Calculated properties

Pb$_6$S$_3$SeTe$_2$ (C2/m), (100) facet, 6.6 Å thick layer / DFT-HSE06 (remark: doubtful: the step to a band edge, which was taken from another method's bands, may not hold here) / theoretical bandgap energy: 0.5 eV
fcc Ir (Fm-3m) / DFT-PBEsol / elastic stiffness c44: 284.4 GPa / intraband plasma frequency ω$_p$ (isotropic average): 10.74 eV / (ρλ)_avg over directions: 3.674 10⁻¹⁶ Ω m² / ν$_H$: 0.240 / longitudinal wave speed c$_L$ in a polycrystal: 5.606 km s⁻¹ / v$_t$ (polycrystal): 3.280 km s⁻¹; vs experimental value: C44 = 256 GPa (single crystal, 300 K), Poisson's ratio = 0.26 (fcc, 298 K, annealed), longitudinal speed of sound = 5.444 km/s (298 K, quasi-isotropic), transverse speed of sound = 3.29 km/s (polycrystal); Ir (Fm-3m): product of resistivity and mean free path = 3.8 10⁻¹⁶ Ω m² (film, 295 K, by Fuchs' model, Fuchs-Sondheimer fit of resistivity against thickness)
β-lithium metatitanate (C2/c) / r2SCAN+rVV10 / heat of formation: -2.9 eV per atom; vs experimental value: formation enthalpy = -1671 kJ/mol (298.15 K, National Bureau of Standards selected value)
Al$_3$W$_2$ (I4/mmm), using the Ru$_2$Al$_3$ cell parameters / DFT-PBEsol / D(E) averaged from about 0.2 eV below to about 0.2 eV above E$_F$: 0.755 states/eV per atom / intraband plasma frequency ω$_p$ (isotropic average): 5.760 eV / ab-plane unscreened plasma frequency: 6.164 eV / Drude plasma energy ħω_p along the c axis: 4.853 eV / (ρλ)_avg over directions: 7.361 10⁻¹⁶ Ω m² / basal-plane resistivity scaling figure of merit (ρ$_{0λ}$): 6.391 10⁻¹⁶ Ω m²